Computed values

r2SCAN+rVV10 run on Eu2TeI2 in R-3m, rhombohedral finished: effective density of valence states at 300 K = 3e+20 per cm³, distance to the next valence band of its spin = 0.00 eV, distance to the valence top of the other spin = 2.27 eV
r2SCAN meta-GGA run on YSi3N5 in P212121, orthorhombic, self-localized hole finished: trapping energy = 0.58 eV, level above valence band = 1.54 eV, distortion energy = 0.96 eV, hopping barrier = 0.15 eV
AM05 run on InGa in P4/mmm, tetragonal, same cell size and shape as InSn (remark: doubtful) finished: mean Fermi velocity = 12.24 10⁵ m/s
r2SCAN meta-GGA run on AlNbO4 in Pbcn finished: strongest infrared line = 112 cm-1, strongest infrared line's intensity = 1324 km/mol, total infrared intensity = 9762 km/mol, highest polar longitudinal frequency = 859 cm-1
r2SCAN meta-GGA run on HfPdAg in Cmcm, orthorhombic finished: states at Fermi level with spin-orbit coupling = 0.31 per eV per atom
r2SCAN+rVV10 run on VRuIrGa in F-43m, cubic, at 3 gigapascals finished: net moment = 0.25 μB/atom
CHGNet 0.3.0 (machine-learned potential) run on TiAl3-type TaPd3, biaxial ε∥ = -1.5%, (001) plane finished: volume = 15.5 Å³/atom; vs measured: unstrained TaPd3 (I4/mmm): volume 15.01 Å³/atom (diffraction)
r2SCAN meta-GGA run on Sr3Ag2 in R-3, rhombohedral finished: superconducting temperature at other mu star (0.10) = 0.00 K, superconducting temperature at other mu star (0.16) = 0.00 K